Calculated properties

Ba3 Ge1 S5 (No. 215) was studied in r2SCAN meta-GGA, where its E_f equals -1.80 eV atom⁻¹. Within HSE06 hybrid DFT, C1 Ge3 Si2 (No. 44) ((001) biaxial strain, ε = +1%) is found to have a lowest q = 0 optical phonon frequency ν_opt (minus sign if imaginary) of 107.7 1/cm. Within r2SCAN meta-GGA, Ag1 Si2 Ti2 (No. 127) is found to have a magnetic moment per atom of 0.00 Bohr magnetons per atom. Within r2SCAN meta-GGA, B1 Ge2 Os2 Y2 (No. 12) is found to have a 4p orbital population per Ge atom (occupied states) of 2.9, an E_F-referenced center of mass of the occupied Ge 4p partial DOS of -3.62 eV, a 2p orbital population per B atom (occupied states) of 2.4 and an E_F-referenced center of mass of the occupied B 2p partial DOS of -3.38 eV. Al2 Cr1 Fe5 (No. 139) (uniaxially strained by +1.2% along [001]) was studied in DFT (PBEsol), where its magnetic moment per atom equals 0.50 Bohr magnetons per atom. Bi3 Ca3 Pd2 (No. 63) was studied in r2SCAN+rVV10, where its first-neighbor distance r(Pd–Bi) equals 2.73 Å and its first-neighbor distance r(Ca–Pd) equals 3.24 Å. Within r2SCAN meta-GGA, Bi2 Hf3 Ni4 Sb2 (No. 121) is found to have an average on-site force constant of Hf of 190 N/m, an average on-site force constant of Ni of 147 N/m, an average on-site force constant of Bi of 159 N/m and an average on-site force constant of Sb of 176 N/m. Within r2SCAN meta-GGA, Ag1 Au3 Ba2 Ga4 (No. 115) is found to have a Ba 5d partial density of states at the Fermi level per eV per Ba atom of 0.69, an Ag 4d partial density of states at the Fermi level per eV per Ag atom of 0.078, an Au 5d partial density of states at the Fermi level per eV per Au atom of 0.10, a Ga 4s partial density of states at the Fermi level per eV per Ga atom of 0.050 and a Ga 4p partial density of states at the Fermi level per eV per Ga atom of 0.78. Within r2SCAN meta-GGA, In (indium) (No. 166) is found to have an unscreened Drude plasma frequency ħω_p of 9.87 eV, a lowest unscreened intraband plasma energy over electric-field directions of 9.67 eV, a lowest plasmon excitation energy of 11.10 eV, a plasmonic quality factor −ε_1/ε_2 at 633 nm of 3.5, a solar absorptance of an opaque sample of 8 % and a visible light transmission (VLT) through a 10 nm film of 15 %. When In (I4/mmm) is measured, the plasma energy is 10.9 eV (unrestricted Drude plus two-Lorentz fit). RuNiSi2 (Cm) was studied in DFT (PBEsol), where its incompressibility equals 227 GPa. Na3V(SO4)3 (P-1) was studied in r2SCAN+U, where its stiffness coefficient c44 equals 30.5 GPa, its stiffness coefficient c55 equals 23.7 GPa, its stiffness coefficient c66 equals 27.0 GPa, its stiffness coefficient c14 equals 0.1 GPa, its stiffness coefficient c15 equals -4.2 GPa and its stiffness coefficient c16 equals -2.4 GPa. Within r2SCAN+rVV10, In4AlS6 (Cc) (remark: metallic, and in good metals electrons carry most of the heat) is found to have a B/G ratio of 2.66, a longitudinal speed of sound of 3.59 km/s, a v_t of 1.80 km/s, an average acoustic velocity of 2.01 km/s, a θ_D of 204 K and a κ_L,min of 0.46 W m⁻¹ K⁻¹.